Compound & Space group & Case & Functional & Remark & Result & observed \\
\hline
Tl$_{2}$TeSe$_{2}$ & C2/c & - & r2SCAN+rVV10 & - & calculated direct gap E$_{g}$^dir 0.89 eV; calculated E$_{g}$^SOC 0.62 eV & - \\
Ca$_{2}$Cu$_{2}$ZnO$_{2}$S$_{2}$ & I4/mmm & - & SevenNet-l3i5+D3(BJ) (machine-learned potential) & - & mean atomic volume 14 A^3/atom & - \\
Zn$_{7}$P$_{10}$ & Fdd2 & - & r2SCAN & - & E_above_hull 71 meV per atom; E$_{coh}$ per atom 2.84 eV per atom; density ρ 4.17 g/cm^3 & - \\
K$_{3}$LiPd$_{2}$O$_{6}$ & C2/m & - & r2SCAN & - & conduction-band effective mass 2.70 m0 & - \\
MnCoAl$_{2}$ & P4/mmm & - & r2SCAN+DMFT at 600 K with a fixed double counting & - & percentage of magnetic-ion-derived states at the poorer edge of the DMFT gap E$_{g}$, reported as 0 if E$_{g}$ is zero or set by a wide band 0.00 % & - \\
AgCr(PO$_{4}$)$_{2}$ & P-1 & 300 K & r2SCAN+U & - & κ$_{L}$ along a 5.1 W/m-K; κ$_{L}$ along b 7.4 W/m-K; lattice thermal conductivity along [001] 4.9 W/m-K & - \\
B-Ta$_{2}$O$_{5}$ & - & Cr substitutional on Ta & HSE06 & - & (+/0) defect level above the top of the valence band 1.02 eV; (+/0) defect level below the bottom of the conduction band 3.68 eV; (0/−) defect level above the top of the valence band 1.59 eV; (0/−) defect level below the bottom of the conduction band 3.11 eV; (−/2−) defect level above the top of the valence band 1.93 eV; (−/2−) defect level below the bottom of the conduction band 2.77 eV & - \\
Li$_{2}$HfO$_{3}$ & Cmmm & - & r2SCAN & - & density ρ 6.30 g/cm^3; energy relative to the most stable decomposition products -20 meV per atom; E$_{coh}$ per atom 6.01 eV per atom & Li2HfO3 (Cc): density 6.54 g/cm³ (directly measured, not X-ray density) \\
Y$_{2}$PtGa$_{2}$ & C2/m & - & r2SCAN & - & plasma energy ħω_p 3.03 eV; RMS Fermi velocity 4.28 ×10⁵ m/s; resistivity–mean free path product (ρλ) 24.8 ×10⁻¹⁶ Ω m²; lowest plasma frequency ω$_{p}$ 1.87 eV; ω$_{p}$,max 4.09 eV; product of bulk resistivity and mean free path (ρ$_{0λ}$) along the optimal axis 14.2 ×10⁻¹⁶ Ω m² & - \\
Hg$_{3}$TeI$_{4}$ & Cc & - & r2SCAN+rVV10 & - & net spin moment 0.0 μ_B/atom & - \\
Ag$_{6}$Cu$_{3}$F$_{14}$ & P3 & - & HSE06 & - & calculated bandgap 0.0 eV & - \\
V$_{5}$Ru$_{3}$ & P4/mmm & - & RPA@r2SCAN & - & E$_{form}$ -0.3 eV per atom & - \\
ZnHfO$_{3}$ & R3c & uniaxial strain ∥ [1-100]: +1.5%, transverse dimensions constant & r2SCAN & - & calculated bandgap 4.1 eV & - \\
Ba2 Cu4 Ho1 O8 & #65 & - & r2SCAN & - & barium electric field gradient (V$_{zz}$) 10.6 ×10²¹ V/m²; η$_{Q}$(Ba) 0.61; magnitude of e²qQ/h at the Ba site 60.7 MHz; max. NQR freq. (Ba) 32.2 MHz & - \\
MgSiF$_{6}$ & Fm-3m & - & SCAN+rVV10 & doubtful & harmonic mean of the directional hole effective masses 2.679 m0 & - \\
CNAS (Ca$_{3}$Al$_{3}$NbSi$_{2}$O$_{14}$) & - & La substitutional on Ca & r2SCAN with HSE06 band edges & further charges may be stable & luminescence band width at 300 K for capture of a hole by the defect with charge 0 0.73 eV & - \\
Y$_{3}$Tl$_{3}$S$_{3}$TeSe$_{2}$ & Cm & - & MACE-MPA-0 (machine-learned potential) & - & modulus of rigidity (Hill average) 15.95 GPa; E$_{VRH}$ 40.82 GPa; frequency of the highest optical mode at Γ in the computed cell 227.2 cm^-1; Poisson's ratio (Voigt–Reuss–Hill average) 0.279; isotropic aggregate V$_{P}$ 2.964 km s⁻¹; v$_{t}$ (polycrystal) 1.640 km s⁻¹ & - \\
TbTiSi & P4/nmm & - & r2SCAN & - & bulk elastic modulus 93 GPa & - \\
Zr4FeSi & P4/mcc & - & r2SCAN & - & saturation magnetisation μ_0M_s 0.083 T; spin polarization at E$_{F}$ -2 % & - \\
BaSi(PO$_{4}$)$_{2}$ & C2/m & 600 K & r2SCAN & - & lattice thermal conductivity along the a axis within a single 100 nm grain 2.6 W/m-K; grain-interior phonon thermal conductivity parallel to b at 100 nm grain size 4.1 W/m-K; grain-interior phonon thermal conductivity parallel to c at 100 nm grain size 1.4 W/m-K & - \\
CaMgSi & Pnma & P on Si's site, in the growth that favours it most & r2SCAN with HSE06 band edges & - & energy of defect formation with the Fermi level at the gap centre 0.31 eV & - \\
bcc Ta & Im-3m & V$_{Ta}$-mediated Co$_{Ta}$ diffusion & r2SCAN & - & migration energy (E$_{m}$) for three-dimensional transport 1.65 eV; highest saddle-point energy for solute jumps 1.65 eV; Q$_{d}$ 4.33 eV; energy of vacancy formation 3.05 eV; vacancy–solute binding energy (positive values indicate attraction) 0.36 eV & - \\
β-SiB$_{3}$ & - & - & r2SCAN & - & single-crystal elastic constant C11 312 GPa; single-crystal elastic constant C12 53.2 GPa; single-crystal elastic constant C13 68.5 GPa; single-crystal elastic constant C22 395 GPa; single-crystal elastic constant C23 74.7 GPa; single-crystal elastic constant C33 381 GPa & - \\
Ta$_{4}$Co$_{5}$As$_{5}$ & I-4 & p-type conduction & r2SCAN with spin–orbit coupling & The undoped crystal's own electrons and holes change the coefficient by 10 μV/K or more up to 10¹⁹ per cm³ at 900 K, and the second set's often at heavier doping and lower temperature too. Those values, of which some even have their sign reversed, hang on the gap, and on giving electrons and holes the same relaxation time. r2SCAN usually makes a gap too narrow. HSE06 gives these bands a gap of 1.81 eV; The holes are so heavy that they may hop rather than move in bands, which the calculation assumes & Seebeck coefficient S at T = 900 K and doping concentration 1e+18 cm⁻³ -231 uV/K; Seebeck coefficient S at T = 900 K and doping concentration 1e+19 cm⁻³ 630 uV/K; Seebeck coefficient S at T = 900 K and doping concentration 1e+20 cm⁻³ 473 uV/K; Seebeck coefficient S at T = 900 K and doping concentration 1e+21 cm⁻³ 274 uV/K & - \\
FeReAu$_{2}$Ga$_{4}$ & Pmm2 & superlattice with 1/1 periodicity & r2SCAN & doubtful & mean atomic volume 16 A^3/atom & - \\
Ba$_{3}$(PSe$_{4}$)(PO$_{4}$) & P-1 & - & r2SCAN with spin–orbit coupling & - & intrinsic σ/τ along the most conductive axis at 900 K 0.00022 ×10¹⁸ per Ω m s; second-largest principal value of intrinsic σ/τ at 900 K 7.2e-05 ×10¹⁸ per Ω m s; intrinsic conductivity per relaxation time σ/τ at 900 K along the least conductive axis 4.7e-05 ×10¹⁸ per Ω m s & - \\
Y$_{6}$Sb$_{2}$Te$_{3}$S & C2/m & - & r2SCAN+rVV10 & - & single-crystal elastic constant C44 73.5 GPa; single-crystal elastic constant C55 32.8 GPa; single-crystal elastic constant C66 27.9 GPa; single-crystal elastic constant C15 16.6 GPa; single-crystal elastic constant C25 -9.1 GPa; single-crystal elastic constant C35 -7.5 GPa & - \\
C$_{17}$H$_{15}$IO$_{2}$S & P-1 & - & r2SCAN+rVV10 & - & sulfur electric field gradient (V$_{zz}$) -19.6 ×10²¹ V/m²; η$_{Q}$(S) 0.20; magnitude of e²qQ/h at the S site 32.9 MHz; max. NQR freq. (S) 16.6 MHz; iodine electric field gradient (V$_{zz}$) 107 ×10²¹ V/m²; η$_{Q}$(I) 0.05 & - \\
Sc$_{4}$CAs$_{2}$ & I4/mmm & - & r2SCAN & - & C33 220.9 GPa; C44 38.67 GPa; Poisson's ratio (Voigt–Reuss–Hill average) 0.256; isotropic aggregate V$_{P}$ 6.299 km s⁻¹; v$_{t}$ (polycrystal) 3.606 km s⁻¹; Debye temperature from elastic wave velocities 449.6 K & - \\
Mn$_{5}$FeCo$_{6}$ & Cmmm & neutral Co monovacancy (next to 2 Fe and 6 Mn), supercell size: 36 atoms & r2SCAN & - & near-Fermi-level density of states (DOS, window half-width ≈ 0.4 eV) 0.837 states/eV per atom; spin polarization ratio near the Fermi energy 41.59 %; total spin magnetic moment of the cell 74.57 μ_B; largest single-site spin moment (m$_{max}$) 3.250 μ_B & - \\
PbV$_{2}$O$_{6}$ & Pnma & - & r2SCAN & - & calculated direct gap E$_{g}$^dir 2.50 eV; calculated E$_{g}$^SOC 2.34 eV & band gap 2.6 eV \\
Ni$_{7}$(PO$_{4}$)$_{6}$ & P-1 & - & r2SCAN+U+rVV10 & - & shear modulus G 50 GPa; E 131 GPa & - \\